Simulation summary

Experiment gives InN (P63mc) a volume of 15.39 Å³/atom (diffraction). MACE-MPA-0 (machine-learned potential) predicts that rock-salt indium mononitride has a volume of 12.9 Å³ per atom.
DFT (PBEsol) predicts that MgZnO2 (P3m1) (-1.5% isotropic strain within the (0001) plane) has a shear modulus (Hill average) of 41.82 GPa, a Young's modulus (Hill average) of 114.2 GPa, an elastic constant C11 of 204.3 GPa, an elastic constant C12 of 121.2 GPa and an elastic constant C13 of 104.5 GPa.
hybrid DFT (HSE06) predicts that CsRbIn2F6 (F-43m) has a calculated least direct gap of 4.13 eV.
DFT (PBEsol) gives RbZr3C2O2 (P6_3/mmc) a volume of 13.9 Å³ per atom.
DFT (r2SCAN) gives NaLiGeO3 (Cc) a density of 3.46 g/cm³, an energy above competing phases of 8 meV/atom and a cohesive energy of 4.54 eV/atom.
PBE+D3(BJ) predicts that 2H-tungsten(IV) selenide (P = 3 GPa) has a lowest optical phonon at the zone centre (negative if imaginary) of 34.38 cm⁻¹ and a mean electronic relative permittivity of 13.90.
DFT (PBEsol) gives TiTaW2 (P4mm) a lowest optical phonon at the zone centre (negative if imaginary) of 111.3 cm⁻¹, a resistivity from phonons at 300 K (in the basal plane) of 15.44 μΩ cm, a resistivity from phonons at 300 K (along c) of 21.52 μΩ cm, an electron-phonon coupling constant λ of 0.745 and an electrons' mean free path at 300 K of 4.037 nm.
DFT (PBEsol) gives Mg2Cu2SnSb (P-4m2) (1 + 1 superlattice) a density of states within about 0.4 eV of the Fermi level of 0.256 states/eV per atom.
When unstrained Li (Im-3m) is measured, the resistivity is 8.55 μΩ cm (DC). When unstrained Li (bcc, Im-3m) is measured, the resistivity is 8.55 μΩ cm (273 K). When unstrained Li (phase not stated) is measured, the electron–phonon coupling constant is 0.41 (empirical, from tunnelling, Tc and specific heat). DFT (r2SCAN) predicts that body-centered cubic elemental lithium (-0.75% isotropic strain within the (111) plane) has a resistivity from phonons at 300 K (in the basal plane) of 9.893 μΩ cm, a resistivity from phonons at 300 K (along c) of 10.20 μΩ cm, an electron-phonon coupling constant λ of 0.440 and an electrons' mean free path at 300 K of 12.82 nm.
When LiNbO3 (R3c) is measured, the C44 is 60.2 GPa, the Poisson's ratio is 0.25, the longitudinal speed of sound is 6570 m/s, or 6.57 km/s, the transverse speed of sound is 3.777 km/s (trigonal, single crystal, 293 K, Hill average of single-crystal constants, adiabatic, resonance) and the Debye temperature is 583 K (4 to 10 K, calorimetric, niobium-rich crystal, heat capacity). PET-OMAD-S (machine-learned potential) gives ferroelectric lithium metaniobate an elastic constant C44 of 60.85 GPa, a Poisson's ratio (Hill average) of 0.243, a longitudinal speed of sound in a polycrystal of 6.566 km/s, a transverse speed of sound in a polycrystal of 3.825 km/s and an elastic Debye temperature of 576.6 K.
As measured, NiF2 (P42/mnm) has an ordered moment of 2 μB (rutile, for Ni). DFT (PBE) gives rutile nickelous fluoride (P4_2/mnm) a largest atomic moment of 1.61 μB, a magnetisation of 0.00 T and a lead of parallel spins over the best other order of -59 meV per magnetic atom.
r2SCANh predicts that Ba2TiSnO6 (Fm-3m) has a calculated band gap of 4.36 eV.
DFT (r2SCAN) predicts that Hg6(PF6)Te4F3 (P3m1) has a volume of 25.7 Å³ per atom.
r2SCAN+rVV10 predicts that CoVOF6 (P1) has a formation energy of -2.55 eV per atom.
When Li2MnO3 (C2/m) is measured, the ordered moment is 2.29 μB (for Mn, roughly, at 10 K, by neutron diffraction, on a single crystal). RPBE gives layered Li2MnO3 (C2/m) (-0.75% uniaxial strain parallel to [100]) (remark: not the ground state) a largest spin moment on one atom of 2.653 μB.
When ZnS (F-43m) is measured, the electron mass is 0.3 m_e (zincblende, 298 K). PBE+SOC predicts that zinc-blende ZnS (F-43m) has an electron effective mass of 0.16 electron masses.
DFT (r2SCAN) predicts that Na2CdF4 (I-42d) has a static dielectric constant of 9.5.
revPBE+D3(BJ) predicts that a sheet of BiSb3Se3Te3 (Pm) (3 layers) (remark: doubtful: it includes the strain energy of another functional's geometry) has a cleavage energy of 0.66 J/m².
DFT (r2SCAN) predicts that La2PdPtGe5As (P4mm) has a formation energy of -0.76 eV per atom.
DFT (r2SCAN) predicts that silicon nitride imide (Cmc2_1) has a magnetic moment of 0.00 μB per atom.
DFT (r2SCAN) predicts that Y3Mg2Cu3Tl (Amm2) has a formation energy of -0.27 eV per atom.
SevenNet-0 (machine-learned potential) predicts that LaCaAlTiO6 (F-43m) has a bulk modulus of 183 GPa.
r2SCAN+rVV10, with polar phonons by Feynman's polaron predicts that Li2PbSe2 (P-3m1) has a mass of the electrons' large polaron of 0.339 mₑ and a mass of the holes' large polaron of 0.710 mₑ.
DFT (r2SCAN) predicts that LaCo2AsN (Cmcm) has a spin polarisation of a current along its best direction of 4 %, a largest altermagnetic splitting of 0.37 eV, a mean altermagnetic splitting of 0.046 eV and a lead of the best altermagnetic order over the best other of 20.1 meV per magnetic atom.
Experimentally, C (cubic, Fd-3m) at ambient pressure has a transverse speed of sound of 12.31 km/s (298 K, quasi-isotropic). Experimentally, C (diamond, Fd-3m) at ambient pressure has a longitudinal speed of sound of 18.21 km/s (derived from measured elastic constants) and a Debye temperature of 1840 K (measured at about half the Debye temperature). PET-OMAD-S (machine-learned potential) gives diamond (carbon) (P = 8 GPa) a longitudinal speed of sound in a polycrystal of 17.46 km/s, a transverse speed of sound in a polycrystal of 11.57 km/s and an elastic Debye temperature of 2134 K.
DFT (r2SCAN) predicts that Ca2Co2Si (C2/c) (spin-restricted) has a formation energy of -0.07 eV per atom.
DFT (LDA) gives auricupride (AuCu3) a density of states within about 0.4 eV of the Fermi level of 0.257 states/eV per atom.
DFT (PBE) predicts that HfTiGe2 (Pmma) has a formation energy of -0.45 eV per atom.
DFT (PBE) gives V4MoN5 (R-3m) (remark: doubtful) a density of states within about 0.2 eV of the Fermi level of 0.847 states/eV per atom.
r2SCAN+rVV10 predicts that LiZr3S6 (R-3) has a formation energy of -1.80 eV per atom.
SevenNet-l3i5 (machine-learned potential) gives Zn4HfZr3O12 (R3) a shear modulus (Hill average) of 61.59 GPa, a Young's modulus (Hill average) of 161.8 GPa, a highest zone-centre vibration of the computed cell of 712.4 cm⁻¹, an energy of mixing from ZnZrO3 and ZnHfO3 in the R3c structure of 0.342 meV/atom, a Poisson's ratio (Hill average) of 0.314 and a longitudinal speed of sound in a polycrystal of 6.047 km/s.
DFT (r2SCAN) predicts that Pt2SnSi (Pmmn) has a volume of 18.0 Å³ per atom.